Simulation summary

Crystal, Symmetry, System, Functional, Remark, Result, experiment
Ni3Ta2S8, "Pbam, No. 55", "Ni-site Tm, 4g (0.15, 0.27, 0)", r2SCAN with HSE06 band edges, further charges may be stable, "N_unpaired (excluding 4f, q = +1) 0.00; N_unpaired (excluding 4f, q = 0) 1", -
langasite-type NbGa3Ba3Si2O14, -, -, r²SCAN, -, one-dimensional r.m.s. amplitude of vibration of barium atoms at 298 K 0.086 Å; one-dimensional r.m.s. amplitude of vibration of gallium atoms at 298 K 0.073 Å; one-dimensional r.m.s. amplitude of vibration of niobium atoms at 298 K 0.071 Å; one-dimensional r.m.s. amplitude of vibration of silicon atoms at 298 K 0.072 Å; one-dimensional r.m.s. amplitude of vibration of oxygen atoms at 298 K 0.098 Å, -
Ta2Sr4O9, P63/m, "Li-on-Sr substitution (Li_Sr), crystallographic site 4f, x/a = 1/3, y/b = 2/3, z/c = 0.14", r2SCAN with HSE06 band edges, further charges may be stable, 0–0 transition energy for electron capture starting from charge state 0 4.80 eV; E_rel (e⁻ capture at q = 0) 1.56 eV; average phonon energy for electron capture in charge state 0 51 meV; configuration-coordinate crossing-point barrier for electron capture by the 0 charge state 1.68 eV; vertical emission energy for radiative electron capture by the 0 state 3.24 eV; full width at half maximum of the emission band at 300 K for electron capture at charge 0 0.76 eV, -
Dy3Si2O6Cl5, C2/m, -, r²SCAN, -, Vzz(Si) 3.80 ×10²¹ V/m²; Si quadrupolar asymmetry parameter ηQ 0.62, -
Ga2NiCe, Cmmm, "(131) face, Ni-terminated, with Ga beneath", r²SCAN, -, average surface stress (fxx + fyy)/2 (positive in tension) 0.1 N/m, -
CrMgBO4, Pnma, T = 300 K, r2SCAN+U, -, "median phonon group velocity (heat-carrying modes, minimum-κ direction) 3.6 km/s; κ-weighted median phonon lifetime for transport along the least conductive direction 14 ps", -
Co2IrW, Cmcm, under biaxial strain of +0.8% in the (010) plane, GGA-PBEsol, -, maximum first-shell bond length around tungsten 2.667 Å; perpendicular strain ε⊥ along the (010) normal -0.575 %, -
Al3Rh2V, P4/mmm, -, r²SCAN, -, ratio of absorption cross-section to particle volume for a small sphere suspended in water at wavelengths of 400 to 700 nm 15 μm²/μm³; ratio of absorption cross-section to particle volume for a small sphere suspended in water at wavelengths of 700 to 1350 nm 5.1 μm²/μm³, -
Y4HfRh5, P4/mmm, +0.5% uniaxial strain along [001], r²SCAN, -, average lateral strain -0.143 %, -
AlMn3RbO8, Cm, -, r2SCAN+U, -, E_above_hull 0.0 meV/atom; D_calc 4.89 g/cc, -
Ag(100) [Fm-3m] on Pb2O3(10-1) [P21/c], -, -, r2SCAN+rVV10, this method failed a lab check: work of separation, interfacial work of separation 1.30 J m⁻², -
ScSr4O5, C2/m, -, r²SCAN, the magnetic order is undecided, largest local moment 0.01 μ_B; saturation magnetization 0.02 T; abs(P(EF)) 38 %, -
LiNaTe, Pnma, T = 300 K, r2SCAN+rVV10, -, lattice thermal conductivity along the a axis 2.4 W/(m K); lattice thermal conductivity κl in the b direction 2.5 W/(m K); lattice thermal conductivity along the c axis 2.3 W/(m K), -
Zn5Zr, Cmmm, -, r²SCAN, -, "ε″ (interband, 0.5 eV) 36; ε″ (interband, 0.75 eV) 29; ε″ (interband, 1 eV) 29; ε″ (interband, 1.25 eV) 27; ε″ (interband, 1.5 eV) 24; ε″ (interband, 2 eV) 17", -
PdNbTa, P4/nbm, "(2,2) superlattice", GGA-PBEsol, -, formation enthalpy -0.10 eV atom⁻¹, -
ThK6B48, Pm-3m, -, r²SCAN, -, formation enthalpy -0.12 eV atom⁻¹, -
ScPd5Cu2, Pbam, -, r²SCAN, -, DOS at EF 0.25 per eV per atom, -
PtHf6Sb2, P-62m, partner: Mg(0001), r2SCAN+rVV10, -, Wad on Mg(0001) (r²SCAN+rVV10) 2.27 J m⁻²; wetting ratio Wad/2γ with Mg(0001) (r²SCAN+rVV10) 1.60, -
Mg2Si(111) [Fm-3m] on C(111) [Fd-3m], -, -, r2SCAN+rVV10, -, shortest interatomic distance across the interface 2.08 Å, -
Y8Ge3AsTe4, R-3m, -, r2SCAN+rVV10, -, "ε′(633 nm) 7.7; optical dielectric constant (imaginary part, 633 nm) 11", -
zinc-blende AlAs, F-43m, Be on Al's site, HSE, shallow levels aren't counted, stable charge state for all Fermi levels in the gap -1 e, -
C10H22O4SeSn2, P-1, -, r2SCAN+rVV10, -, hole band mass in a direction inclined at 4° to [100] 22 mₑ, -
CrInSbO6, P42nm, -, r2SCAN+U, -, shear modulus 83.4 GPa; elastic modulus 221 GPa; Poisson's ratio 0.33; D_calc 6.30 g/cc; bulk modulus 211 GPa; universal elastic anisotropy index 1.8, -
NbBr5, P-1, -, AM05, it relaxed far from the starting structure, "a-axis lattice constant 10.852 Å; b lattice parameter 11.328 Å; cell length c 14.140 Å; interaxial angle alpha 112.49 °; ∠(a, c) 91.28 °; angle between the a and b axes 117.45 °", -
Cr6PdGa4, P4/mmm, -, r²SCAN, -, D_calc 7.22 g/cc; E_compound − E_competing phases 50 meV/atom; cohesive energy 3.45 eV atom⁻¹; D(EF) 0.42 per eV per atom, -
TlNpO5P, C2/c, -, r2SCAN+U, -, local magnetic moment on Np 2.52 μ_B, -
Pd21Mg2P6, Fm-3m, -, r²SCAN, -, Vzz(Mg) 0.00 ×10²¹ V/m²; Vzz(P) 1.93 ×10²¹ V/m²; P quadrupolar asymmetry parameter ηQ 0.00, -
CuSrSb, P63/mmc, -, HSE06 + spin-orbit coupling, -, "minimum electron effective mass m*e,min over all directions 0.65 mₑ; electron effective mass along the heaviest direction 1.1 mₑ; n-type DOS effective mass 2.6 mₑ; effective density of states at the conduction band edge at 300 K 1.1e+20 cm⁻³; hole effective mass 0.13 mₑ; hole effective mass along the lightest direction 0.096 mₑ", -
Mo5KO13, P21, -, r2SCAN+U, -, E_above_hull 49 meV/atom; D_calc 4.79 g/cc, -
C4H8AgFN8, P-1, -, r2SCAN+rVV10, -, formation enthalpy -0.25 eV atom⁻¹, -
InSiTe3, P-31m, holes in the valence band, HSE06 + spin-orbit coupling, -, maximum power factor divided by relaxation time at 300 K 15 ×10¹⁰ W/(m K² s); maximum power factor divided by relaxation time at 600 K 36 ×10¹⁰ W/(m K² s); maximum power factor divided by relaxation time at 900 K 51 ×10¹⁰ W/(m K² s), -
Dy2Ba3P4S16, Pbcn, -, r2SCANh, -, a-axis lattice constant 19.267 Å; b lattice parameter 10.342 Å; cell length c 12.691 Å, "a = 19.112, b = 10.265, c = 12.602 Å (293 K, diffraction, on the paper's own axes)"